DFT results

1. CaCrF5 (P2_1/c, no. 14): r2SCAN+U atomic volume 13.8 Å^3/atom; vs measured: CaCrF5 (C2/c): volume = 14.11 Å³/atom (diffraction)
2. Fm-3m Pt(111) on I41/amd Sn(110): r2SCAN+rVV10 W_sep 3.12 J/m2, shortest distance across the interface 2.57 Å, work function difference (Pt minus Sn) 1.32 eV
3. Ca4Al6O12Te (I-43m): r2SCAN splitting of the top two valence bands 0.00 eV
4. NaLiInF5 (C2/c): r2SCAN electron DOS effective mass 0.66 m₀, effective density of states in the conduction band at 300 K 1.4e+19 cm⁻³, energy separation to the next conduction band 2.38 eV, mh 8.1 m₀, valence band DOS mass 14 m₀, effective DOS Nv (T = 300 K) 1.4e+21 cm⁻³
5. GeNb2O6 (R3m): r2SCAN mean on-site force constant Φii of Ge 136 N/m, mean on-site force constant Φii of Nb 498 N/m, mean on-site force constant Φii of O 209 N/m
6. bulk 2H-molybdenum disulphide, Ag hopping between interstitial positions, 1+ charge state: r2SCAN migration energy barrier Em parallel to the (0 0 1) plane 0.49 eV
7. Ca2Mg(CO3)3 (P31c, no. 159): GW (G0W0@r2SCAN) calculated min. direct gap 9.06 eV, quasi-particle pole strength at the valence band top 0.80, quasiparticle renormalization factor Z at the CBM 0.85
8. Ruddlesden–Popper Ba3Sn2O7, Ba-site Ho (Ho_Ba), site 4e, (x, y, z) = (0, 0, 0.19), μ limit with the lowest defect E_form: r2SCAN with HSE06 band edges ΔEf(q = +1) with the Fermi energy at the VBM -1.26 eV, ΔEf(q = 0) with the Fermi energy at the VBM 2.26 eV
9. Ti2CoIn(100) (C2/m, no. 12), thickness t = 18.5 Å: HSEsol calculated bandgap 0.00 eV
10. CaMnSiO4 (Cmcm, no. 63): r2SCAN+U C44 35.7 GPa, C55 51.1 GPa, C66 21.2 GPa
11. Co2NiRuAl4 (Pmm2): LDA (remark: doubtful: it includes the strain energy of another functional's geometry) formation energy from the elements -0.69 eV/atom
12. Pb0.111Mg0.889Se (Fm-3m), random alloy: r2SCAN+rVV10 E_mix 33.6 meV/atom, solid-solution interaction parameter W 0.681 eV per shared site, mass density 4.81 g/cm³, excess volume relative to Vegard's law 0.9 %
13. Al4SiC4 (P63mc), holes: HSE06 with spin–orbit coupling Seebeck coefficient S at T = 300 K and doping concentration 1e+18 cm⁻³ 684 μV/K, Seebeck coefficient S at T = 300 K and doping concentration 1e+19 cm⁻³ 485 μV/K, Seebeck coefficient S at T = 300 K and doping concentration 1e+20 cm⁻³ 287 μV/K, Seebeck coefficient S at T = 300 K and doping concentration 1e+21 cm⁻³ 89 μV/K
14. Pd2Bi2Te (Cmc2_1, no. 36): r2SCAN atomic volume 23.8 Å^3/atom
15. Pd(111)/SrHfO3(001): r2SCAN+rVV10 (remark: this method failed a lab check: a work of adhesion's change between two substrates) W_sep 1.41 J/m2, work of adhesion (limited to the metal's work of cohesion) 1.41 J/m2, contact angle 105 deg
16. SrMnO2 (P3m1, no. 156): r2SCAN+U magnetization allowing for noncollinear spins 0.00 T, m_net per magnetic atom (spins free to rotate) 0.00 Bohr magnetons
17. Si(110)–In interface: r2SCAN with HSE06 band edges n-type Schottky barrier 0.710 eV, p-type Schottky barrier 0.409 eV; vs measured: In on Si: Schottky barrier for electrons = 0.66 eV (n-type Si, electrochemically deposited polycrystalline metal, I-V)
18. Ba4MgIr3O12 (R-3m): r2SCAN Neel temperature 31 K, mean-field ordering temperature 142 K, magnon band width 27 meV
19. cubic GeTe (Fm-3m): r2SCAN+rVV10 formation energy from the elements -0.02 eV/atom; vs measured: GeTe (R3m): formation enthalpy = -33.4 kJ/mol (298 K)
20. Sr2LaNbO6 (P2_1/c, no. 14), valence-band holes: HSE06 with spin–orbit coupling (remark: The holes are so heavy that they may hop rather than move in bands, which the calculation assumes) Seebeck coefficient S at T = 600 K and doping concentration 1e+18 cm⁻³ 821 μV/K, Seebeck coefficient S at T = 600 K and doping concentration 1e+19 cm⁻³ 622 μV/K, Seebeck coefficient S at T = 600 K and doping concentration 1e+20 cm⁻³ 424 μV/K, Seebeck coefficient S at T = 600 K and doping concentration 1e+21 cm⁻³ 224 μV/K
21. CdAlSbPo (R3m): r2SCAN+rVV10 EFG tensor eigenvalue Vzz for Sb -3.51 ×10²¹ V/m², (Vxx − Vyy)/Vzz at the Sb site 0.00, absolute value of the nuclear quadrupole coupling constant of antimony 46.1 MHz, highest pure quadrupole resonance frequency of antimony 13.8 MHz, EFG tensor eigenvalue Vzz for Po 32.6 ×10²¹ V/m², (Vxx − Vyy)/Vzz at the Po site 0.00
22. LaRu2Al2B (P4/mmm, no. 123): r2SCAN thermal expansion coefficient along the a axis at 300 K 5.5 ×10⁻⁶ K⁻¹, coefficient of linear thermal expansion (CLTE) parallel to b at 300 K 5.5 ×10⁻⁶ K⁻¹, coefficient of thermal expansion (CTE) in the c direction at 300 K 10.9 ×10⁻⁶ K⁻¹
23. Sr4As2Te (Fd-3m, no. 227): r2SCAN+rVV10 rms atomic displacement of strontium per Cartesian direction at 0 K 0.048 Å, rms atomic displacement of arsenic per Cartesian direction at 0 K 0.048 Å, rms atomic displacement of tellurium per Cartesian direction at 0 K 0.047 Å
24. HfCu2Zn10 (Fmmm, no. 69): r2SCAN unscreened free-carrier plasma energy ħω_p 5.29 eV, unscreened plasma energy (minimum over polarisation directions) 4.75 eV, lowest plasmon excitation energy 13.14 eV, −Re(ε)/Im(ε) at a wavelength of 633 nm 0.16, percentage of solar radiation absorbed by an opaque slab 35 %, visible transmittance T_vis at a film thickness of 10 nm 23 %